DFT results

We ran WC on Fe4PtPd [F-43m] (spins tetrahedral) and found that its N(E) within ~0.2 eV of E_F is 1.138 states/eV per atom, its highest spin moment of any atom is 2.094 μ_B and its relative energy ΔE (FM start = 0) is 199.8 meV per Fe atom.
When a neutral missing N atom in tetragonal SrGaN [#129] is calculated with r2SCAN meta-GGA, the change in net spin moment caused by a single vacancy is 0.00 μ_B.
We ran optB88-vdW on eta-AuSn4 [#68] (+1.6% uniaxial strain along [100]) and found that its N(E) within ~0.2 eV of E_F is 0.457 states/eV per atom.
We ran r2SCAN meta-GGA on monoclinic Na2SrPuS4 [#10] and found that its electron effective mass is 3.60 m₀.
We ran r2SCAN with spin–orbit coupling on monoclinic Rb3IrF6 [#12] and found that its r2SCAN+SOC band gap is 2.79 eV.
When cubic GeC2As4 [#224] is calculated with DFT (PBEsol), the formation enthalpy is 1.71 eV atom⁻¹.
We ran HSE06 hybrid DFT on tetragonal K2BaSnTe4 [#121] and found that its average volume per atom is 38.4 Å³ per atom.
We ran PBE0 on a defect pair of a Sn dopant on a Si site and a Ge dopant on a Si site in alpha-quartz SiO2 and found that its charge-state transition level (0/-1) referenced to the VBM is 6.48 eV.
We ran r2SCAN meta-GGA on monoclinic CuMgP2O7 [#5] and found that its modulus of elasticity in shear is 58.4 GPa, its elastic modulus (E) is 151 GPa, its Poisson ratio is 0.29, its ρ_calc is 3.69 g/cm^3, its modulus of hydrostatic compression is 113 GPa and its Ranganathan–Ostoja-Starzewski anisotropy index is 0.91.
When monoclinic Tl2MoO2S2 [#15] (on the lattice of K2MoO2S2) is calculated with r2SCAN meta-GGA, the minimum optical phonon frequency ω_min at the Γ point (imaginary modes negative) is 22.25 cm⁻¹.
We ran PET-OMAD-S (machine-learned potential) on monoclinic CsBi4Te6 [#12] (-1% biaxial strain in the (100) plane) and found that its average volume per atom is 35.5 Å³ per atom. When unstrained CsBi4Te6 (C2/m) is measured, the volume is 36.49 Å³/atom (293 K, diffraction).
When hexagonal GdYH2I4 [#187] is calculated with r2SCAN+rVV10, the theoretical bandgap energy is 2.70 eV.
We ran DFT-LDA on triclinic ZnScAlSSe3 [#1] and found that its theoretical lowest direct band-gap energy E_dir is 2.315 eV.
We ran r2SCAN meta-GGA on trigonal LaRh2O6 [#162] and found that its V_zz at the La nucleus is -7.04 ×10²¹ V/m², its EFG asymmetry parameter η at the La site is 0.00, its absolute value of the nuclear quadrupole coupling constant of lanthanum is 35.0 MHz, its highest ν_NQR(La) is 7.51 MHz, its V_zz at the Rh nucleus is 0.99 ×10²¹ V/m² and its EFG asymmetry parameter η at the Rh site is 0.00.
When C13H18O3 [P21] is calculated with r2SCAN+rVV10, the formation enthalpy is -0.23 eV atom⁻¹.
We ran PET-OMat-S (machine-learned potential) on tetragonal Co2Al3 [#139] and found that its formation enthalpy is -0.49 eV atom⁻¹.